With r²SCAN, we obtain for Ba2Au5Al (space group I4mm) an E_hull of 87 meV atom⁻¹, a cohesive energy of 3.76 eV atom⁻¹, a total DOS at the Fermi energy of 0.37 per eV per atom, a bare linear specific-heat coefficient γb of 7.04 mJ/(mol K²), a density of 9.93 g cm⁻³ and a ΔEf with SOC of -0.648 eV atom⁻¹.
With r²SCAN, we obtain for Zn4IrZr5 (space group P4/mmm, tetragonal) an E_hull of 37 meV atom⁻¹, a cohesive energy of 4.58 eV atom⁻¹, a total DOS at the Fermi energy of 0.41 per eV per atom, a bare linear specific-heat coefficient γb of 9.7 mJ/(mol K²), a density of 8.28 g cm⁻³ and a ΔEf with SOC of -0.433 eV atom⁻¹.
Calculations on SnY6Se4 (space group Cmcm, orthorhombic) with r²SCAN+rVV10 yield an E_hull of 8 meV atom⁻¹, a cohesive energy of 5.36 eV atom⁻¹, a total DOS at the Fermi energy of 0.58 per eV per atom, a bare linear specific-heat coefficient γb of 15.0 mJ/(mol K²), a density of 5.75 g cm⁻³ and a ΔEf with SOC of -1.693 eV atom⁻¹.
Calculations on Pd3IrCa2Ge4 (space group P-4m2, tetragonal) with r²SCAN yield an E_hull of 33 meV atom⁻¹, a cohesive energy of 4.61 eV atom⁻¹, a total DOS at the Fermi energy of 0.38 per eV per atom, a bare linear specific-heat coefficient γb of 8.9 mJ/(mol K²), a density of 7.97 g cm⁻³ and a ΔEf with SOC of -0.692 eV atom⁻¹.
Calculations on In3Cu2Ca (space group Cmcm, orthorhombic) with r²SCAN yield an E_hull of 105 meV atom⁻¹, a cohesive energy of 3.06 eV atom⁻¹, a total DOS at the Fermi energy of 0.21 per eV per atom, a bare linear specific-heat coefficient γb of 2.94 mJ/(mol K²) and a density of 6.64 g cm⁻³.
With r²SCAN+rVV10, we obtain for La3AsS2 (space group Immm, orthorhombic) an E_hull of 0.0 meV atom⁻¹, a cohesive energy of 5.93 eV atom⁻¹, a total DOS at the Fermi energy of 0.43 per eV per atom, a bare linear specific-heat coefficient γb of 6.06 mJ/(mol K²) and a density of 5.77 g cm⁻³.
Calculations on NiTe2 (nickel ditelluride) (space group P63mc, hexagonal) with r²SCAN+rVV10 yield an E_hull of 10 meV atom⁻¹, a cohesive energy of 3.54 eV atom⁻¹, a total DOS at the Fermi energy of 0.52 per eV per atom, a bare linear specific-heat coefficient γb of 3.69 mJ/(mol K²), a density of 7.44 g cm⁻³ and a ΔEf with SOC of -0.235 eV atom⁻¹. Measurements on NiTe2 (P-3m1) find a Sommerfeld coefficient of 5.7 mJ/(mol K²) (at low temperatures, from the heat capacity, on a single crystal) and a formation enthalpy of -21 kcal/mol (298 K). Measurements on NiTe2 (melonite, P-3m1) find a density of 7.73 g/cm³ (calculated from X-ray cell).
Calculations on GaPd8Sb2 (space group C2/m, monoclinic) with r²SCAN yield an E_hull of 37 meV atom⁻¹, a cohesive energy of 4.15 eV atom⁻¹, a total DOS at the Fermi energy of 0.36 per eV per atom, a bare linear specific-heat coefficient γb of 9.2 mJ/(mol K²), a density of 10.76 g cm⁻³ and a ΔEf with SOC of -0.442 eV atom⁻¹.
With r²SCAN, we obtain for Ga3Co2Sc (space group Cmcm, orthorhombic) an E_hull of 75 meV atom⁻¹, a cohesive energy of 4.01 eV atom⁻¹, a total DOS at the Fermi energy of 0.48 per eV per atom, a bare linear specific-heat coefficient γb of 6.78 mJ/(mol K²) and a density of 7.05 g cm⁻³.
Calculations on Ag3PtSc4 (space group P4/mmm, tetragonal) with r²SCAN yield an E_hull of 34 meV atom⁻¹, a cohesive energy of 4.33 eV atom⁻¹, a total DOS at the Fermi energy of 0.66 per eV per atom, a bare linear specific-heat coefficient γb of 12.56 mJ/(mol K²), a density of 7.50 g cm⁻³ and a ΔEf with SOC of -0.532 eV atom⁻¹.
With r²SCAN, we obtain for Mg2Co2Sn (space group P4/mbm) an E_hull of 228 meV atom⁻¹, a cohesive energy of 3.16 eV atom⁻¹, a total DOS at the Fermi energy of 0.71 per eV per atom, a bare linear specific-heat coefficient γb of 8.30 mJ/(mol K²), a density of 5.57 g cm⁻³ and a ΔEf with SOC of 0.071 eV atom⁻¹.
With r²SCAN, we obtain for RuNiBaAs2 (space group I-4m2, tetragonal) an E_hull of 38 meV atom⁻¹, a cohesive energy of 4.49 eV atom⁻¹, a total DOS at the Fermi energy of 0.71 per eV per atom, a bare linear specific-heat coefficient γb of 8.35 mJ/(mol K²) and a density of 7.17 g cm⁻³.
Calculations on SnV6As (space group Pm-3, cubic) with r²SCAN yield an E_hull of 38 meV atom⁻¹, a cohesive energy of 4.57 eV atom⁻¹, a total DOS at the Fermi energy of 0.79 per eV per atom, a bare linear specific-heat coefficient γb of 14.88 mJ/(mol K²), a density of 7.39 g cm⁻³ and a ΔEf with SOC of -0.299 eV atom⁻¹.
With r²SCAN, we obtain for Ti2Mg (space group Cmcm, orthorhombic) an E_hull of 71 meV atom⁻¹, a cohesive energy of 3.62 eV atom⁻¹, a total DOS at the Fermi energy of 0.44 per eV per atom, a bare linear specific-heat coefficient γb of 3.12 mJ/(mol K²) and a density of 3.53 g cm⁻³.
With r²SCAN, we obtain for CoFe3La2 (space group R-3m, rhombohedral) an E_hull of 271 meV atom⁻¹, a cohesive energy of 4.25 eV atom⁻¹, a total DOS at the Fermi energy of 0.86 per eV per atom, a bare linear specific-heat coefficient γb of 12.24 mJ/(mol K²) and a density of 7.87 g cm⁻³.
Calculations on MnAgNaTe3 (space group P21/m, monoclinic) with r²SCAN+rVV10 yield an E_hull of 61 meV atom⁻¹, a cohesive energy of 3.01 eV atom⁻¹, a total DOS at the Fermi energy of 0.32 per eV per atom, a bare linear specific-heat coefficient γb of 4.56 mJ/(mol K²), a density of 6.03 g cm⁻³ and a ΔEf with SOC of -0.463 eV atom⁻¹.
With r²SCAN, we obtain for Al3GaAu2 (space group P-4m2, tetragonal) an E_hull of 5 meV atom⁻¹, a cohesive energy of 3.82 eV atom⁻¹, a total DOS at the Fermi energy of 0.28 per eV per atom, a bare linear specific-heat coefficient γb of 4.02 mJ/(mol K²), a density of 8.30 g cm⁻³ and a ΔEf with SOC of -0.457 eV atom⁻¹.
With r²SCAN, we obtain for PdNi3TiZrHfAs4 (space group Pm, monoclinic) an E_hull of 37 meV atom⁻¹, a cohesive energy of 5.00 eV atom⁻¹, a total DOS at the Fermi energy of 0.14 per eV per atom, a bare linear specific-heat coefficient γb of 3.6 mJ/(mol K²), a density of 8.54 g cm⁻³ and a ΔEf with SOC of -0.797 eV atom⁻¹.
With r²SCAN, we obtain for Pt4Ir (space group I4/m, tetragonal) an E_hull of 50 meV atom⁻¹, a cohesive energy of 5.92 eV atom⁻¹, a total DOS at the Fermi energy of 1.47 per eV per atom, a bare linear specific-heat coefficient γb of 17.25 mJ/(mol K²), a density of 21.45 g cm⁻³ and a ΔEf with SOC of 0.051 eV atom⁻¹.
With r²SCAN, we obtain for InAgScLi (space group F-43m, cubic) an E_hull of 0.0 meV atom⁻¹, a cohesive energy of 3.12 eV atom⁻¹, a total DOS at the Fermi energy of 0.15 per eV per atom, a bare linear specific-heat coefficient γb of 1.40 mJ/(mol K²) and a density of 6.22 g cm⁻³.
Calculations on FeLa2C2 (space group Pnma, orthorhombic) with r²SCAN yield an E_hull of 123 meV atom⁻¹, a cohesive energy of 5.66 eV atom⁻¹, a total DOS at the Fermi energy of 0.50 per eV per atom, a bare linear specific-heat coefficient γb of 5.90 mJ/(mol K²) and a density of 6.63 g cm⁻³.
With r²SCAN, we obtain for NbAuIn2 (space group P4/mmm) an E_hull of 108 meV atom⁻¹, a cohesive energy of 3.80 eV atom⁻¹, a total DOS at the Fermi energy of 0.25 per eV per atom, a bare linear specific-heat coefficient γb of 2.40 mJ/(mol K²), a density of 11.18 g cm⁻³ and a ΔEf with SOC of -0.147 eV atom⁻¹.
With r²SCAN+rVV10, we obtain for Al2Ba3Sb4 (space group C2/m, monoclinic) an E_hull of 43 meV atom⁻¹, a cohesive energy of 3.72 eV atom⁻¹, a total DOS at the Fermi energy of 0.04 per eV per atom, a bare linear specific-heat coefficient γb of 0.81 mJ/(mol K²), a density of 5.05 g cm⁻³ and a ΔEf with SOC of -0.908 eV atom⁻¹.
With r²SCAN, we obtain for Ga2Au12Ag5 (space group C2/m, monoclinic) an E_hull of 34 meV atom⁻¹, a cohesive energy of 3.28 eV atom⁻¹, a total DOS at the Fermi energy of 0.24 per eV per atom, a bare linear specific-heat coefficient γb of 11.0 mJ/(mol K²), a density of 15.07 g cm⁻³ and a ΔEf with SOC of -0.066 eV atom⁻¹.